DFT results

Calculations on Biᵢ in Mg₄Bi₂O₉ (P3̄c1) with r²SCAN with HSE06 band edges (remark: further charges may be stable) yield a no. of unpaired e⁻ (charge +4) of 1, a no. of unpaired e⁻ (charge +3) of 0.00, a no. of unpaired e⁻ (charge +2) of 1 and a no. of unpaired e⁻ (charge +1) of 0.00.
Calculations on C₁₆H₁₄BrCuN₂O (P1̄) with HSE06 yield a calculated band gap of 1.57 eV.
Experimentally, CrB4 (Pnnm) has a bulk modulus of 230 GPa (powder, high-pressure X-ray diffraction). Calculations on CrB₄ (Immm) with r2SCAN yield a bulk modulus of 287 GPa.
With PET-OMat-S (machine-learned potential), we obtain for Al₄Co₂Rh (R3̄m) a Voigt–Reuss–Hill shear modulus of 78.83 GPa, an E_VRH of 199.8 GPa, a C11 of 261.7 GPa, a C12 of 94.68 GPa, a C13 of 83.27 GPa and a C33 of 242.2 GPa.
With AM05, we obtain for Ca₂CN₂H₂ (P3̄m1) (cell parameters taken from Sr₂CN₂H₂) a bulk modulus of 24 GPa.
With BLYP, we obtain for Zn₂Sn₂Ge₂P₂BiAs (P1) (1/1 SL) a density of states within about 0.4 eV of the Fermi energy of 0.166 states/eV per atom.
Calculations on As_In in AlInAs₂ (R3m) with r²SCAN+rVV10 with HSE06 band edges yield a no. of unpaired e⁻ (charge +2) of 0.00, a no. of unpaired e⁻ (charge +1) of 1 and a no. of unpaired e⁻ (charge 0) of 0.00.
Calculations on MnSe (I-4m2) with r²SCAN+SOC yield a max. atomic spin moment ms of 4.370 Bohr magnetons and a highest atom-resolved orbital moment mL in absolute value of 0.008 Bohr magnetons.
With r2SCAN, we obtain for Ti2Ni2Al (P42/mnm) an average Bader charge of Ti of 1.36 e, an average Bader charge of Ni of -1.64 e and an average Bader charge of Al of 0.55 e.
With r2SCAN, we obtain for ZrTiSb (P4/nmm) an E_form of -0.73 eV/atom.
Calculations on K3GdGe3O8(OH)2 (Pnma) with r²SCAN shifted to the HSE06 gap yield a long-wavelength limit of the optical refractive index n∞ of 1.63, a high-frequency dielectric constant ε∞ of 2.67, a refractive index at 589 nm of 1.65, an optical birefringence (λ → ∞) of 0.036, a double refraction for 589 nm light of 0.038 and an Abbe number of 53.
Calculations on Pt₈Y₂As (Amm2) with r2SCAN yield a stiffness matrix element C11 of 294 GPa, a stiffness matrix element C12 of 119 GPa, a stiffness matrix element C13 of 133 GPa, a stiffness matrix element C22 of 225 GPa, a stiffness matrix element C23 of 133 GPa and a stiffness matrix element C33 of 224 GPa.
Calculations on Imma MgB₇ (011)/C2/c Nb₂O₅ (100) with r²SCAN+rVV10 yield an interfacial work of separation of 1.94 J m-2, a smallest cross-interface atomic separation of 1.45 Å and an interfacial dipole energy of -0.26 eV.
With r²SCAN+rVV10, we obtain for I4̄2d MgSiAs₂ (001)/P3₁21 Te (101̄0) an interfacial work of separation of 0.80 J m-2, a smallest cross-interface atomic separation of 2.48 Å and an interfacial dipole energy of 0.33 eV.
With r2SCAN, we obtain for Ti₆RhS₁₂ (C2/m) a bulk modulus of 65 GPa.
With r²SCAN+rVV10, we obtain for MoV₂S₆ (P6₃/mmc) a mass density of 4.05 g/cm3, an E_compound − E_competing phases of 11 meV atom⁻¹ and a D(EF) of 0.11 per eV per atom.